First-principles data

We ran r2SCAN+rVV10 on Ba$_{2}$GeAsP [#11] and found that its states at the Fermi level is 0.31 per eV per atom.

When Cs$_{3}$CuSiPoTe$_{3}$ [#19] is calculated with HSE06, the calculated least direct gap is 2.08 eV and the density is 4.76 g/cm³.

We ran SG4 on the (10-10) surface of MgScGa [P-62m] (6.0 Å film) and found that its work function is 3.1 eV.

When C$_{2}$H$_{5}$N$_{3}$O$_{3}$ [#9] is calculated with r2SCAN+D3(BJ), the lattice constant a is 9.373 Å, the lattice constant b is 3.563 Å, the lattice constant c is 12.64 Å, the density is 1.884 g/cm³, the mean distance to the nearest neighbour is 1.087 Å and the β of the conventional cell is 96.13 °. Measurements on it find a = 9.397, b = 3.673, c = 12.751 Å (single crystal, 77 K, single-crystal X-ray diffraction, on the paper's own axes).

When the zinc indium chloride ZnIn$_{2}$Cl$_{4}$ [#12] is calculated with optPBE-vdW, the lowest optical phonon at the zone centre (negative if imaginary) is 23.68 cm⁻¹.

We ran r2SCAN on the cadmium beryllium sulfide CdBeS$_{2}$ [#33] and found that its volume is 19 Å³ per atom.

When a neutral V$_{Ni}$ center in Ni-Ga compound NiGa$_{2}$ [#71] is calculated with r2SCAN, the change of the net moment by a vacancy is 0.00 μB.

When the platinum titanium oxide PtTiO$_{4}$ [#162] (no spin) is calculated with r2SCAN+U, the formation energy is -1.9 eV per atom.